Calculated properties

Rb₂Te₅ (C2/m, #12) was studied in PET-OMAD-S (machine-learned potential), where its lowest zone-centre optic mode frequency (negative when imaginary) equals 51.46 1/cm, its orientation-averaged linear thermal expansion coefficient α_L(300 K) equals 34.42 ppm/°C, its Grüneisen coefficient at a temperature of 300 K equals 1.659, its molar heat capacity at constant pressure and 300 K equals 181.23 J/(mol K) and its standard entropy at 298.15 K equals 364.91 J/(mol K).

Pd2Sn with Pt on 8 of 16 Pd sites and Zn on 3 of 8 Sn sites was studied in r2SCAN, where its ΔV/V on formation from the elements equals -9.39 %, its ΔH_f equals -0.5177 eV/atom and its energy relative to the lowest-energy decomposition products equals 0.0312 eV/atom.

NbHfWO₆ (P312, #149) was studied in PBEsol+DMFT, where its electronic specific heat coefficient C_el/T equals 30.834 mJ/(mol K²).

In experiments on Cu3SbSe4 (I-42m), the formation enthalpy is -178.6 kJ/mol, or -0.2314 eV/atom (powder, 298 K, EMF). In experiments on Cu3SbSe4 (stannite type, I-42m), the density is 5.77 g/cm³ (298 K). Cu₃SbSe₄ (Pmn2₁, #31) was studied in r2SCAN, where its E_hull equals 10 meV per atom, its cohesive energy per atom equals 3.26 eV per atom, its DOS at E_F equals 0.25 per eV per atom, its unrenormalized Sommerfeld coefficient γ_0 equals 4.64 mJ/(mol K²), its volumetric mass density equals 5.77 g/cm3 and its spin-orbit-corrected formation energy per atom equals -0.220 eV per atom.

Within PBEsol+DMFT, NiAs-type vanadium monophosphide (VP) (started as NiAs type) is found to have an electronic specific heat coefficient C_el/T of 4.194 mJ/(mol K²).

Within r2SCAN, Al₂GaTi₃ (Cmmm, #65) is found to have an E_hull of 9 meV per atom, a cohesive energy per atom of 4.48 eV per atom, a DOS at E_F of 0.73 per eV per atom, an unrenormalized Sommerfeld coefficient γ_0 of 10.38 mJ/(mol K²) and a volumetric mass density of 4.67 g/cm3.

AlZn₂AgLa₄ (R3̄m, #166) was studied in r2SCAN, where its E_hull equals 32 meV per atom, its cohesive energy per atom equals 3.46 eV per atom, its DOS at E_F equals 0.99 per eV per atom, its unrenormalized Sommerfeld coefficient γ_0 equals 18.64 mJ/(mol K²) and its volumetric mass density equals 6.27 g/cm3.

Sc4As3Se (Pm-3m) was studied in PBEsol, where its lowest zone-centre optic mode frequency (negative when imaginary) equals 103.2 1/cm, its orientation-averaged linear thermal expansion coefficient α_L(300 K) equals 11.07 ppm/°C, its Grüneisen coefficient at a temperature of 300 K equals 1.587, its molar heat capacity at constant pressure and 300 K equals 190.48 J/(mol K) and its standard entropy at 298.15 K equals 239.36 J/(mol K).

Within r2SCAN, FeMnNb₂ (Fm3̄m, #225) is found to have an E_hull of 102 meV per atom, a cohesive energy per atom of 5.13 eV per atom, a DOS at E_F of 0.65 per eV per atom, an unrenormalized Sommerfeld coefficient γ_0 of 6.12 mJ/(mol K²) and a volumetric mass density of 8.57 g/cm3.

Cu₂PtSr (R3m, #160) was studied in r2SCAN, where its E_hull equals 65 meV per atom, its cohesive energy per atom equals 4.20 eV per atom, its DOS at E_F equals 0.37 per eV per atom, its unrenormalized Sommerfeld coefficient γ_0 equals 3.48 mJ/(mol K²), its volumetric mass density equals 8.21 g/cm3 and its spin-orbit-corrected formation energy per atom equals -0.369 eV per atom.

TiW₄Ta (Cmm2, #35) was studied in PBEsol+DMFT, where its electronic specific heat coefficient C_el/T equals 14.532 mJ/(mol K²).

Within r2SCAN, Zn₂₂Ce₃ (I4₁/amd, #141) is found to have an E_hull of 0.0 meV per atom, a cohesive energy per atom of 2.07 eV per atom, a DOS at E_F of 0.38 per eV per atom, an unrenormalized Sommerfeld coefficient γ_0 of 22.5 mJ/(mol K²) and a volumetric mass density of 7.57 g/cm3.

NiGaV₆ (Pm3̄, #200) was studied in PBEsol+DMFT, where its electronic specific heat coefficient C_el/T equals 58.600 mJ/(mol K²).

Within r2SCAN, ZrNiAl3 (P21/m) is found to have an E_hull of 66 meV per atom, a cohesive energy per atom of 4.81 eV per atom, a DOS at E_F of 0.44 per eV per atom, an unrenormalized Sommerfeld coefficient γ_0 of 5.15 mJ/(mol K²) and a volumetric mass density of 4.85 g/cm3.

Within PBEsol+DMFT, Al₃Mn (P4₂/mnm, #136) is found to have an electronic specific heat coefficient C_el/T of 16.972 mJ/(mol K²).

Within r2SCAN+rVV10, Bi₃AsTe₂ (C2/c, #15) is found to have an E_hull of 121 meV per atom, a cohesive energy per atom of 2.67 eV per atom, a DOS at E_F of 0.47 per eV per atom, an unrenormalized Sommerfeld coefficient γ_0 of 6.66 mJ/(mol K²), a volumetric mass density of 8.60 g/cm3 and a spin-orbit-corrected formation energy per atom of -0.038 eV per atom.